Task: estimate the r²SCAN result for SnPdDy in Pnma (remark: 4f levels left out).
Answer: computed band gap 0.00 eV

Q: What does HISS give for Ni₂PtRu₆ in P3̄m1 (pressure: 6 GPa)?
A: The computed band gap is 0.00 eV.

Q: What does HSE give for Al₂CaO₄ in P2₁/m?
A: The computed band gap is 6.89 eV.

Task: estimate the r²SCAN+D3(BJ) result for GeCu2O4 in C2/c (+2.4% uniaxial strain along [100]).
Answer: computed band gap 0.94 eV

Task: estimate the HSE result for SnScO₂F in P4mm.
Answer: computed band gap 3.00 eV

As measured, ZrO2 (P21/c) has a band gap of 5.5 eV.
Q: What does HSE give for monoclinic ZrO2 in P21/c?
A: The computed band gap is 5.21 eV.

Measurements on NdTe2 (P4/nmm) find a band gap of 0.48 eV.
Task: estimate the r²SCANh result for NdTe₂ in P4/nmm (remark: 4f levels left out).
Answer: computed band gap 0.00 eV

Task: estimate the HSE result for NpCuBiO₆ in P3̄1c.
Answer: computed band gap 1.56 eV

Task: estimate the HSE result for Ti₂HfSr₃O₉ in P3̄m1.
Answer: computed band gap 3.79 eV

Task: estimate the r²SCAN+rVV10 result for AlPtY₂ in Amm2.
Answer: computed band gap 0.00 eV

Q: What does r²SCAN give for NdCr2Ge2N in P4/mmm (remark: 4f levels left out)?
A: The computed band gap is 0.00 eV.

Q: What does HSE give for GaHgCsS₃ in C2/c?
A: The computed band gap is 2.63 eV.